{"compound": "Cu2IrNi2Zn2", "space_group": "C2/m", "system": "Mössbauer signal from 193Ir nuclei", "method": "DFT (r2SCAN)", "isomer shift against Ir metal (Ir) [mm/s]": 0.12}
{"compound": "In5As3Sb2", "space_group": "Imm2", "method": "DFT (r2SCAN)", "formation energy [eV per atom]": -0.32}
{"compound": "tetragonal AuBr(001) with a cubic ScPdSb(100) overlayer", "method": "r2SCAN+rVV10", "work of separation [J/m²]": 0.37, "shortest distance across [Å]": 2.91, "interface dipole [eV]": 0.05}
{"compound": "As2CuO6", "space_group": "P-1", "system": "-2.4% uniaxial deformation along [010], cell otherwise fixed", "method": "vdW-DF", "largest spin moment on one atom [μB]": 0.560}
{"compound": "gadolinium orthovanadate", "space_group": "I41/amd", "system": "neutral Gd vacancy defect, Gd-rich limit", "method": "DFT (r2SCAN)", "unrelaxed formation energy [eV]": 17.04, "change of net moment [μB]": 6}
{"compound": "tetragonal PdS(101) with a cubic BAs(110) overlayer, coincidence cell 2", "method": "r2SCAN+rVV10", "work of separation [J/m²]": 1.44, "shortest distance across [Å]": 1.90, "interface dipole [eV]": -0.420}
{"compound": "Ag6MgSc2", "space_group": "C2/m", "method": "DFT (r2SCAN)", "interband ε2 (0.5 eV)": 62, "interband ε2 (0.75 eV)": 34, "interband ε2 (1 eV)": 25, "interband ε2 (1.25 eV)": 19, "interband ε2 (1.5 eV)": 15, "interband ε2 (2 eV)": 15}
{"compound": "AlAuPdSc", "space_group": "F-43m", "method": "DFT (r2SCAN)", "electrons per atom (filled shells, Al 3p)": 2.5, "band centre from the Fermi level (filled shells, Al 3p) [eV]": -3.39}
{"compound": "CdMg2Se5Zn2", "space_group": "R3m", "method": "DFT (PBEsol)", "hole mass (harmonic mean over directions) [m_e]": 0.393, "shear modulus (Hill average) [GPa]": 18.15, "Young's modulus (Hill average) [GPa]": 48.94, "elastic constant C11 [GPa]": 79.75, "elastic constant C12 [GPa]": 42.75}
{"compound": "ScNbO4", "space_group": "Pnc2", "system": "Nb on Sc's site", "method": "r2SCAN with HSE06 band edges", "unpaired electrons (charge +2)": 0.00, "unpaired electrons (charge +1)": 1, "unpaired electrons (charge 0)": 2, "unpaired electrons (charge -1)": 1, "unpaired electrons (charge -2)": 0.00}
{"compound": "cubic RuSi(100)/trigonal SrMg2Bi2(10-11) junction", "method": "r2SCAN+rVV10 with HSE06 band edges", "valence offset (film less substrate) [eV]": -0.53, "conduction offset (film less substrate) [eV]": -0.40}
{"compound": "hcp elemental erbium", "method": "OFR2", "bulk modulus [GPa]": 47, "observed": "bulk modulus 44.4 GPa (CRC handbook value)"}